BaEuAg$_{2}$Cu$_{2}$Ge$_{4}$ (space group #21), -1% [001] uniaxial strain by DFT-r2SCAN -> volume 20 Å³/atom
PtSi (space group #19) by DFT-r2SCAN -> energy of formation -0.7 eV/atom; vs observed: PtSi (Pnma): formation enthalpy = -120 kJ/mol (298.15 K)
V$_{4}$Mo$_{2}$O$_{13}$ (space group #1) by r2SCAN+U and HSE06 -> electronic permittivity 5.18, ionic permittivity 6.71, refractive index 2.28, birefringence 0.288, reflectance below the gap 0.152, electronic polarisability 32.7 Å³ per formula unit
ZrS3 (space group P21/m), (102) surface, ending in S over S, Zr, S, S, S and S, from the bulk band edges by r2SCAN+rVV10 -> surface electron affinity 4.7 eV
Mn$_{2}$Ru$_{4}$GaGe (space group #166) by DFT-r2SCAN -> net moment 0.0 μB/atom
Re(0001)/Ba$_{3}$As$_{2}$O$_{8}$(0001) interface by r2SCAN+rVV10 -> shortest distance across 2.46 Å, interface dipole 3.91 eV
ordered Mg$_{0.5}$Zn$_{0.5}$O (space group #186), pressurized to 6 GPa by vdW-DF-C09 -> volume 12 Å³/atom
BaAuGaO$_{4}$ (space group #52) by DFT-r2SCAN -> energy of formation -1.7 eV/atom